Computed values

compound & symmetry & case & theory & remark & calculated band gap Eg [eV] & lab value \\
\hline
Ga2AlAs3 & Cc & - & HISS+SOC & - & 1.9 & - \\
NH4PH2Se2 & Cmme & - & HSE & - & 2.8 & - \\
ordered Cs0.5Rb0.5YbP & No. 99 & - & HSE & - & 1.5 & - \\
Pt2RhGa & No. 123 & - & r²SCAN & - & 0.0 & - \\
BaSrIrO4 & I4mm & - & r²SCAN & - & 0.0 & - \\
SnSi2 & No. 119 & under 4 GPa pressure & GGA-PBEsol & doubtful: the gap is so narrow that the bands may be crossed or inverted & 0.1 & - \\
BaSr2ZrAl2O9 & No. 164 & (0001) plane strained biaxially by -0.5% & HSE12+SOC & - & 0.0 & - \\
GaAl2B2P5 & No. 160 & fixed GaAl2B2As5 cell & GGA-PBEsol & - & 0.7 & - \\
CaMn2As2 & No. 139 & - & HSE & - & 0.7 & - \\
Y3ScO6 & No. 146 & - & HSE & - & 6.2 & - \\
Ba6Mg21Al2 & I4/mmm & - & r²SCAN & - & 0.0 & - \\
Ca2NiMnO6 & No. 149 & - & GW (G₀W₀@r2SCAN) & - & 2.8 & - \\
tellurite (TeO2) & - & - & GW (G₀W₀@r2SCAN) & - & 3.8 & optical gap = 3.7 eV (optical absorption) \\
In6N2P3Sb & No. 6 & - & DFT-LDA & - & 0.0 & - \\
NbSiO4 & No. 140 & - & r²SCAN & - & 0.0 & - \\
VSe2 & No. 160 & under 1 GPa pressure & DFT-LDA & - & 0.0 & - \\
ordered CdPbSe0.5Te1.5 & No. 160 & fixed Cd2Hg2SeTe3 cell & r²SCAN & - & 0.9 & - \\
YZn2Si2 & C2/m & on the lattice of YAl2Si2 & HSE & - & 0.0 & - \\
sinoite (Si2ON2) & - & - & HSE & - & 6.6 & - \\
KLiSmTaO5 & No. 129 & - & HSE & 4f levels left out & 4.8 & - \\
Co2Ni5Pd & Immm & - & HSE & - & 0.0 & - \\
Sr2Co(SeO3)2Cl2 & No. 14 & - & HSE & - & 4.8 & - \\
PbPr2S4 & I-42d & - & HSE & 4f levels left out & 2.7 & - \\
YMg3Ag2 & No. 12 & - & r²SCAN & - & 0.0 & - \\